cubic boron monoarsenide, +3.6% shear strain between [110] and [001] | r2SCAN meta-GGA (remark: without LO-TO splitting) | ω_max(Γ) 718 cm⁻¹; vs experimental value: unstrained BAs (zinc blende, F-43m): highest zone-centre phonon 698 cm⁻¹ (single crystal, 294 K, Raman spectroscopy)
LaPt3P (P4mm, tetragonal) | r2SCAN meta-GGA | calculated band gap with SOC 0.00 eV; vs experimental value: LaPt3P (antiperovskite-based tetragonal, P4/nmm): band gap 0 eV (a metal, no gap)
LaPtSnSi (P2_1/m, monoclinic) | r2SCAN meta-GGA | D_calc 8.84 g/cm^3
FrTbO2 (P6_3/mmc, hexagonal) | HSE06 hybrid DFT (remark: 4f levels left out) | calculated bandgap 3.95 eV
SrPt2Cd4 (P4_2/mnm, tetragonal) | r2SCAN meta-GGA | plasma frequency 5.33 eV | r.m.s. Fermi speed 8.59 ×10⁵ m/s | electrical resistivity times electron MFP 15.5 ×10⁻¹⁶ Ω m² | lowest plasma frequency ωp 4.89 eV | ωp,max 6.13 eV | resistivity–mean free path product along the best axis 11.6 ×10⁻¹⁶ Ω m²
Pd4Ag5 (I4/mmm, tetragonal) | r2SCAN meta-GGA | single-crystal elastic constant C11 208 GPa | single-crystal elastic constant C12 78.8 GPa | single-crystal elastic constant C13 120 GPa | single-crystal elastic constant C33 168 GPa | single-crystal elastic constant C44 64.2 GPa | single-crystal elastic constant C66 25.2 GPa
Sr2Mg (I4/mmm, tetragonal) | r2SCAN meta-GGA | avg. Im ε_inter for λ from 800 to 2500 nm 22
Sc4NCl5 (C2/m, monoclinic) | r2SCAN meta-GGA | EFG Vzz (N) -1.42 ×10²¹ V/m² | ηQ(N) 0.15 | magnitude of the N quadrupole coupling constant 0.701 MHz | max. NQR freq. (N) 0.552 MHz
Sr on AlGaAs2(001) | r2SCAN meta-GGA | interfacial energy σ -2.26 J m⁻²
Ba2BiSb2 (Immm), (101) surface, ending in Ba over 2 Sb | r²SCAN+rVV10 | WF 2.43 eV
melt-quenched amorphous Se59Ge33Te8 | r²SCAN+rVV10 (remark: a learned potential made the glass) | specific heat capacity in the harmonic approximation at 500 K 0.302 J/g·K | specific heat capacity in the harmonic approximation at 600 K 0.304 J/g·K
Cs2LiAsO4 (Cmc21) | r2SCAN meta-GGA | single-crystal elastic constant C11 83.9 GPa | single-crystal elastic constant C12 19.3 GPa | single-crystal elastic constant C13 15.6 GPa | single-crystal elastic constant C22 46.3 GPa | single-crystal elastic constant C23 21.7 GPa | single-crystal elastic constant C33 64.8 GPa
Rb3Cd2Br3Cl4 (Immm, orthorhombic) | r²SCAN+rVV10 | average Bader volume of Rb 29.8 Å³ | average Bader volume of Cd 15.7 Å³ | average Bader volume of Br 36.0 Å³ | average Bader volume of Cl 35.0 Å³
LiAu2Si (Fm-3m, cubic) | r²SCAN+rVV10 | formation enthalpy -0.26 eV atom⁻¹
WInO4 (Cmmm), +3% biaxial strain in the (001) plane, other dimensions held | r2SCAN meta-GGA | average nearest-neighbour interatomic distance 2.007 Å | shortest In–neighbor distance in the first coordination shell 2.183 Å | longest In–neighbour distance in the first coordination sphere 2.242 Å
CuCdGaS3 (Cm), S vacancy, site 2a at 0.51 0 0.23, in the growth that favours it most | r²SCAN with HSE06 band edges | defect formation energy of the +2 charge state for EF at the valence band edge 1.19 eV | defect formation energy of the 0 charge state for EF at the valence band edge 1.48 eV | defect formation energy of the -1 charge state for EF at the valence band edge 3.15 eV | defect formation energy of the -2 charge state for EF at the valence band edge 4.85 eV
RbLi6TaO6 (R-3m, rhombohedral) | r2SCAN meta-GGA | EFG Vzz (O) 1.03 ×10²¹ V/m² | ηQ(O) 0.60 | magnitude of the O quadrupole coupling constant 0.640 MHz | max. NQR freq. (O) 0.181 MHz
Ca2PI (R-3m, rhombohedral) | r²SCAN+rVV10 and r²SCAN | dimensionless Fröhlich coupling strength for electrons 1.42 | conduction-band polaron binding energy 44 meV | electron effective mass including polaronic renormalisation 0.61 m_e | αh 2.26 | hole polaron stabilization energy 71 meV | effective mass of the hole polaron 2.5 m_e
BaPd2S4 (P2_1/m, monoclinic), (010) face, half a layer of PdS2 termination above BaPdS2 | r2SCAN meta-GGA | outward shift δz of outer Pd atoms with respect to mid-slab -0.35 Å
Li2MnI5 (Cm, monoclinic) | r²SCAN+U+rVV10 shifted to the HSE06 gap | 589 nm refractive index along an indicatrix axis inclined at 8° to b 1.44 | n (λ = 589 nm, E nearly ⊥ bc) 1.48 | refractive index n in the crystallographic c direction at λ = 589 nm 1.96
MgCd3Hg2Te6 (P3m1, trigonal), +2.4% uniaxial strain along [1-100] | MACE-MPA-0 (machine-learned potential) (remark: without LO-TO splitting) | ω_max(Γ) 235 cm⁻¹
Ca3Cd3CoO8 (R-3m, rhombohedral) | r²SCAN+SOC | MAE per unit volume 0.034 MJ/m³ | magnetocrystalline anisotropy energy 0.043 meV per magnetic atom
Mg3In2Si3 (Immm, orthorhombic) | DFT (PBEsol) | formation enthalpy 0.04 eV atom⁻¹
CaSn2Sb (P4/mmm, tetragonal), -3% biaxial strain in the (001) plane | HSE06 hybrid DFT | volume 26.4 A^3/atom